Computed values

Cs4Mg3H10 (No. 64); r2SCAN meta-GGA; mean atomic volume: 19 Å^3/atom
Ca4Ag2AuIn (No. 166); r2SCAN meta-GGA; mean atomic volume: 25 Å^3/atom
CeRh2Sn2 (P4/nmm); r2SCAN meta-GGA; mean atomic volume: 22 Å^3/atom
Na2HgPdF6 (P1); r2SCAN meta-GGA; mean atomic volume: 14 Å^3/atom
W2Se3S (R3m); r²SCAN+rVV10; mean atomic volume: 20 Å^3/atom
Nb17Mo14O16 (P4/mmm), no spin; r2SCAN meta-GGA; mean atomic volume: 14 Å^3/atom
Cs4OCl2 (No. 12); r²SCAN+rVV10; mean atomic volume: 35 Å^3/atom
KCoUTe3 (Cmcm); r²SCAN+rVV10; mean atomic volume: 32 Å^3/atom
SrCu4F12 (No. 12); r²SCAN+U; mean atomic volume: 13 Å^3/atom
Cd(OH)Cl (R3m); r²SCAN+rVV10; mean atomic volume: 15 Å^3/atom; vs observed: Cd(OH)Cl (P63mc): volume 14.87 Å³/atom (diffraction)
Ca2Fe2TaN5 (No. 36); r2SCAN meta-GGA; mean atomic volume: 14 Å^3/atom
Pt5In (No. 189), biaxially strained by +1.6% in the (0001) plane; mBEEF; mean atomic volume: 16 Å^3/atom